First-principles data

| Compound | Space group | Case | Functional | Remark | Result | experimental value |
|---|---|---|---|---|---|---|
| CaOsBeH6 | P3m1 | wavelength: 1064 | at 1064 nm, PBE carried to HSE06's gap by Miller's rule | - | largest phase-matched effective d at 1064 nm 6.10 pm/V; phase-matched d²/n³ at 1064 nm 5.84 pm²/V²; powder's d at 1064 nm 5.12 pm/V; largest d for like polarisations at 1064 nm 7.17 pm/V | - |
| MoHfLi2O6 | R3 | - | HSE06 | - | calculated smallest direct gap 4.598 eV | - |
| NbNaO3 (phase Q) | - | - | r²SCAN+rVV10 | without LO-TO splitting | top optical phonon 919 cm⁻¹ | - |
| Al2Ta3TiC2 | P3m1 | - | r2SCAN | - | lowest optical phonon at the zone centre (negative if imaginary) 69.91 cm⁻¹ | - |
| BeNa2KF5 | I4/mcm | - | r2SCAN | without LO-TO splitting | top optical phonon 859 cm⁻¹ | - |
| NbAgCl6 | C2 | orbitals: Ag Cl Nb | r²SCAN+rVV10 | - | exfoliation energy 11.6 meV/Å²; share of Ag s at the top of a free layer's filled states 0.0 %; share of Ag d at the top of a free layer's filled states 47 %; share of Cl s at the top of a free layer's filled states 0.0 %; share of Cl p at the top of a free layer's filled states 49 %; share of Nb s at the top of a free layer's filled states 0.0 % | - |
| MgBaPF | P4/nmm | - | r2SCAN | without LO-TO splitting | top optical phonon 375 cm⁻¹ | - |
| BN | P6_3/mmc | - | HSE06 | - | volume 10.8 Å³ per atom | volume 9.04 Å³/atom (diffraction) |
| elpasolite CeNaCs2F6 | - | - | r2SCAN | - | volume 19.5 Å³ per atom | - |
| TiCsTe2 | C2/m | double counting: fixed, kelvin: 600 | PBEsol+DMFT at 600 K with a fixed double counting | - | magnetic ions' share of the states at the poorer edge of the gap by DMFT, taken as 0 if there is no gap or a wide band sets it 0.0 % | - |
| Tb2O2BrCl | P4/nmm | - | rev-vdW-DF2 | 4f levels left out | depth of a free layer's highest filled level below the vacuum's 7.45 eV; calculated excess of a free layer's least direct gap over its band gap 0.00 eV; calculated excess of a free layer's band gap over the crystal's 0.15 eV; step in the vacuum level across a free layer 0.00 eV | - |
| Pt2Ba3Sb2 | R-3m | - | r²SCAN+rVV10 | - | density 6.76 g/cm³; energy above competing phases 119 meV/atom; cohesive energy 4.50 eV/atom; states at Fermi level 0.47 per eV per atom | - |